Computed values

- Ag3CuF6 [P21/c]: r2SCAN and HSE06 static ε<sub>r</sub> 10.2
- ZnGaInO<sub>4</sub> [R3m], -1.5% uniaxial strain along [11-20]: GGA-PBEsol (remark: doubtful) static ε<sub>r</sub> 11.5
- V<sub>2</sub>CaSrO<sub>7</sub> [C2]: GGA-PBEsol static ε<sub>r</sub> 9.3
- InNi<sub>2</sub>BiO<sub>6</sub> [R3]: r2SCAN+U and HSE06 static ε<sub>r</sub> 11.8
- LaLiNBr [R3m]: GGA-PBEsol static ε<sub>r</sub> 13.5
- purpurite (MnPO<sub>4</sub>): r2SCAN+U and HSE06 static ε<sub>r</sub> 8.6
- InKGe<sub>2</sub>O<sub>6</sub> [C2/c]: r2SCAN meta-GGA static ε<sub>r</sub> 7.9
- defect chalcopyrite Ga<sub>2</sub>CdS<sub>4</sub>: r2SCAN meta-GGA static ε<sub>r</sub> 8.7 [experiment: static permittivity 12.3 (in the basal plane, 300 K)]
- ordered CaGe<sub>0.5</sub>Si<sub>0.5</sub>N<sub>2</sub> [I-4]: r2SCAN+D3(BJ) static ε<sub>r</sub> 14.1
- 1T-TiS<sub>2</sub> [P-3m1]: r2SCAN and r2SCAN+rVV10 static ε<sub>r</sub> 107.0 [experiment: static permittivity 80.1 (in the basal plane, lattice plus electronic part, without free carriers, infrared reflectivity)]
- Al4SnO8 [C2/m]: GGA-PBEsol static ε<sub>r</sub> 8.7
- ordered KLiS<sub>0.5</sub>Se<sub>0.5</sub> [P4mm]: GGA-PBEsol static ε<sub>r</sub> 8.4
- LiCuVO4 [Imma]: r2SCAN+D4, with HSE06's ε∞ static ε<sub>r</sub> 11.4 [experiment: static permittivity 7.4 (single crystal, along a, 2 K, linear background of quasi-static polarisation loops)]
- AlBN2 [P-4m2], -3% biaxial strain in the (110) plane: GGA-PBEsol static ε<sub>r</sub> 9.4
- Rb6OBr4 [R-3c]: r2SCAN and r2SCAN+rVV10 static ε<sub>r</sub> 5.4
- BaPdS2O6 [C2/c]: r2SCAN meta-GGA static ε<sub>r</sub> 7.4
- Tl<sub>3</sub>Sr<sub>2</sub>BaS<sub>3</sub>Cl<sub>3</sub> [Cm]: r2SCAN meta-GGA static ε<sub>r</sub> 10.2
- TaAsO<sub>5</sub> [P4/n]: r2SCAN meta-GGA static ε<sub>r</sub> 14.5
- Zn<sub>2</sub>HgTe<sub>3</sub> [C2]: GGA-PBEsol (remark: doubtful) static ε<sub>r</sub> 24.0
- Ag<sub>2</sub>GeO<sub>3</sub> [Cmc2<sub>1</sub>]: r2SCAN meta-GGA static ε<sub>r</sub> 13.8
- 2H-SnS2 [P-3m1]: HSE06+D3 static ε<sub>r</sub> 13.3 [experiment: static permittivity 6.2 (along c)]
- LiNbO3-type ZnSnO3 [R3c], +3% biaxial strain in the (11-20) plane: r2SCAN meta-GGA static ε<sub>r</sub> 18.0
- Na2Li2CaP2 [R-3m], -2.4% uniaxial strain along [1-100]: r2SCAN meta-GGA static ε<sub>r</sub> 13.7
- WNa<sub>3</sub>KO<sub>5</sub> [C2/m]: r2SCAN meta-GGA static ε<sub>r</sub> 8.3
- NaHClBr [Cm], -0.75% biaxial strain in the (100) plane: r2SCAN+D3(BJ) static ε<sub>r</sub> 7.2
- Sb<sub>3</sub>GaS<sub>4</sub>Te<sub>2</sub> [Cm]: r2SCAN+D3(BJ) (remark: doubtful) static ε<sub>r</sub> 62.5
- Ba2SnO2Se2 [I4/mmm]: r2SCAN meta-GGA static ε<sub>r</sub> 20.3
- BiInO2S [P4mm]: r2SCAN meta-GGA static ε<sub>r</sub> 53.8
- stibiocolumbite (NbSbO<sub>4</sub>): HSE06+D3 static ε<sub>r</sub> 62.8
- Zn4InGaO7 [P63/mmc], +2% uniaxial strain along [1-100]: r2SCAN meta-GGA static ε<sub>r</sub> 10.3
- scheelite-type BaWO4 [I41/a]: RPBE static ε<sub>r</sub> 11.4 [experiment: static permittivity 8.2 (ceramic, microwave)]
- CuYSe<sub>2</sub> [P3m1]: r2SCAN meta-GGA static ε<sub>r</sub> 14.9